{"compound": "In2Se5", "space_group": "Cc", "method": "r2SCAN and r2SCAN+rVV10", "static dielectric constant ε_0": 12.8}
{"compound": "AcBr2I", "space_group": "Cmcm", "system": "+3% uniaxial strain along [010]", "method": "GGA-PBEsol", "static dielectric constant ε_0": 10.1}
{"compound": "calcium platinum iridium oxide (CaPtIrO6)", "space_group": "P-31c", "method": "r2SCAN and HSE06", "static dielectric constant ε_0": 14.4}
{"compound": "tantalum ruthenium phosphide (TaRuP)", "space_group": "F-43m", "method": "GGA-PBEsol", "static dielectric constant ε_0": 29.6}
{"compound": "Sr3SSe2", "space_group": "Immm", "method": "r2SCAN meta-GGA", "static dielectric constant ε_0": 10.6}
{"compound": "copper magnesium vanadium oxide (CuMg2V2O8)", "space_group": "P2_1/c", "method": "r2SCAN and HSE06", "static dielectric constant ε_0": 9.1}
{"compound": "Cu2ScGaSe4", "space_group": "I-42m", "method": "GGA-PBEsol", "remark": "doubtful", "static dielectric constant ε_0": 12.4}
{"compound": "NH4BAsO4F", "space_group": "Cc", "method": "r2SCAN and r2SCAN+rVV10", "static dielectric constant ε_0": 5.5}
{"compound": "nickel palladium vanadium oxide (NiPdV2O8)", "space_group": "P-3m1", "method": "r2SCAN+U and HSE06", "static dielectric constant ε_0": 11.0}
{"compound": "Rb2HfBr4I2", "space_group": "C2/m", "system": "+1.2% uniaxial strain along [010]", "method": "GGA-PBEsol", "static dielectric constant ε_0": 8.3}
{"compound": "ZnSbF7", "space_group": "Imma", "method": "r2SCAN meta-GGA", "static dielectric constant ε_0": 5.2}
{"compound": "La2Al2Se3S", "space_group": "Pm", "method": "GGA-PBEsol", "static dielectric constant ε_0": 28.8}
{"compound": "Nb2Ru3Si2", "space_group": "R3m", "method": "r2SCAN meta-GGA", "static dielectric constant ε_0": 54.3}
{"compound": "perovskite LaLuO3", "method": "r2SCAN meta-GGA", "static dielectric constant ε_0": 32.3, "observed": "static permittivity 22 (perovskite, single crystal)"}
{"compound": "strontium indium oxide (SrIn2O4)", "space_group": "Cmcm", "method": "GGA-PBEsol", "static dielectric constant ε_0": 18.0, "observed": "SrIn2O4 (Pnma): static permittivity 12.3 (polycrystal, 96.5% dense, microwave dielectric measurement)"}
{"compound": "ordered In0.2Ga0.8P", "space_group": "R3m", "system": "uniaxially strained by -1% along [0001]", "method": "GGA-PBEsol", "remark": "doubtful", "static dielectric constant ε_0": 13.0}
{"compound": "sodium iridium oxide (Na4IrO4)", "space_group": "I4/m", "method": "r2SCAN and HSE06", "static dielectric constant ε_0": 7.9}
{"compound": "magnesium palladium platinum oxide (MgPdPt2O6)", "space_group": "Cmmm", "method": "r2SCAN meta-GGA", "static dielectric constant ε_0": 12.4}
{"compound": "Ga3AsTeSe2", "space_group": "Cm", "method": "r2SCAN and r2SCAN+rVV10", "static dielectric constant ε_0": 12.2}
{"compound": "magnesium titanium oxide (Mg6TiO8)", "space_group": "Fm-3m", "method": "r2SCAN meta-GGA", "static dielectric constant ε_0": 11.9}
{"compound": "Cu(BF4)F", "space_group": "C2/m", "method": "r2SCAN+U+rVV10, with HSE06's ε∞", "static dielectric constant ε_0": 3.7}
{"compound": "ordered MgSe0.5S0.5", "space_group": "P-4m2", "method": "r2SCAN meta-GGA", "static dielectric constant ε_0": 6.5}
{"compound": "MgZn3S3Se", "space_group": "R3m", "method": "r2SCAN meta-GGA", "static dielectric constant ε_0": 8.2}
{"compound": "Cr(SO4)F", "space_group": "P-1", "method": "r2SCAN+U and HSE06", "static dielectric constant ε_0": 6.2}
{"compound": "Hf2O(SO4)3", "space_group": "R-3c", "method": "r2SCAN meta-GGA", "static dielectric constant ε_0": 9.0}
{"compound": "BaLaON", "space_group": "Pca2_1", "method": "r2SCAN meta-GGA", "static dielectric constant ε_0": 15.6}
{"compound": "rubidium yttrium indium sulfide (RbY2InS4)", "space_group": "P-6m2", "method": "GGA-PBEsol", "static dielectric constant ε_0": 17.2}
{"compound": "double perovskite La2MgSnO6", "method": "r2SCAN meta-GGA", "static dielectric constant ε_0": 21.6, "observed": "static permittivity 19.7 (powder, Hakki-Coleman microwave resonator)"}
{"compound": "Cu3TaSe3S", "space_group": "R3m", "method": "r2SCAN meta-GGA", "static dielectric constant ε_0": 6.7}
{"compound": "Ca7CuPt2O12", "space_group": "C2", "method": "r2SCAN and HSE06", "static dielectric constant ε_0": 14.2}
{"compound": "thallium thulium telluride (TlTmTe2)", "space_group": "R-3m", "method": "r2SCAN and r2SCAN+rVV10", "static dielectric constant ε_0": 20.3}
{"compound": "layered monoclinic GeSe2", "method": "r2SCAN and r2SCAN+rVV10", "static dielectric constant ε_0": 7.7}